Q: What does DFT-r2SCAN give for Ti2VB6 (space group R-3m)?
A: The calculated density is 4.73 g/cm^3, the formation energy ΔE_cp relative to the most competing phases is 6 meV per atom, the cohesive energy of the solid is 6.68 eV/atom and the Fermi-level density of states is 0.28 per eV per atom.

Q: What does DFT-r2SCAN give for β-Rh2O3?
A: The E_form is -0.9 eV/atom.
Measurements on Rh2O3 (phase not stated) find a formation enthalpy of -91.5 kcal/mol (298 K).

Task: estimate the r2SCAN+rVV10 result for CaCl2 (space group Pa-3).
Answer: minimum optical vibrational frequency -8 cm⁻¹

Q: What does DFT (LDA) give for rutile-type IrO2 (at 1.5 GPa)?
A: The DOS near E_F (about ±0.2 eV) is 0.448 states/eV per atom.

Task: estimate the PBEsol, Reuss's bound at 300 K result for BaPb(BO3)2 (space group R-3).
Answer: Reuss lower bound on the bulk modulus at T = 300 K from GGA-PBEsol 87 GPa

Task: estimate the DFT-PBE result for CsKSe (space group P4/nmm).
Answer: V/N 45 A^3/atom

Task: estimate the r2SCAN0 result for Cs2LiF3 (space group Cmcm).
Answer: total magnetic moment per atom 0.0 Bohr magnetons per atom

Task: estimate the rVV10 result for a neutral S-on-Ge antisite (site 2 of 3) in SnGe3SSe3 (space group Pm) (32-atom cell).
Answer: calculated maximum gap around the Fermi energy 0.545 eV and calculated energy of the lowest unoccupied state relative to the highest occupied state 0.545 eV

Q: What does r2SCAN+U give for CuMn2F6 (space group Cmc21)?
A: The calculated density is 4.14 g/cm^3.

Q: What does DFT-r2SCAN give for Ti2MnB2 (space group P4/mbm)?
A: The e-ph-limited resistivity at 300 K, minimised over current direction is 9.38 μΩ·cm, the resistivity anisotropy ρ_max/ρ_min is 3.05, the electrical resistivity due to phonon scattering at 77 K, calculated with Ziman's formula and the r2SCAN functional is 0.78 μΩ·cm, the temperature coefficient of resistivity (TCR) due to electron-phonon scattering at 300 K, calculated with r2SCAN is 0.467 % per K, the Drude relaxation time at 300 K (r2SCAN) is 26.5 fs and the r2SCAN plasma frequency is 3.30 eV.

Task: estimate the DFT (LDA) result for half-Heusler NbRuSb (space group F-43m).
Answer: softest optical mode frequency at q = 0 (negative if unstable) 191.8 cm⁻¹

Task: estimate the DFT-HSE06 result for Ne2MoS2 (space group P3m1).
Answer: calculated VBM–CBM gap 2.2 eV

Task: estimate the r2SCAN+U result for Pb2CoTaO6 (space group Imm2).
Answer: total magnetic moment per atom 0.0 Bohr magnetons per atom

Task: estimate the DFT (LDA) result for HfPtSi (space group F-43m).
Answer: electron effective mass m* 1.05 mₑ

Task: estimate the PET-OMAD-S (machine-learned potential) result for alpha-cristobalite SiO2.
Answer: G_VRH 37.88 GPa, E_VRH 55.64 GPa, C11 50.62 GPa, C12 1.75 GPa, C13 -8.36 GPa and C33 40.25 GPa
As measured, it has a shear modulus of 39.1 GPa (α-cristobalite, 298 K, Voigt-Reuss-Hill average), a Young's modulus of 65 GPa (low cristobalite, 296 K), a C11 of 59.4 GPa (single crystal, Brillouin scattering), a C12 of 3.8 GPa (Brillouin scattering), a C13 of -4.4 GPa (single crystal, Brillouin scattering) and a C33 of 42.4 GPa (single crystal, Brillouin scattering).

Task: estimate the DFT-r2SCAN result for HfCo6Ga6 (space group Immm).
Answer: total magnetic moment per atom 0.0 Bohr magnetons per atom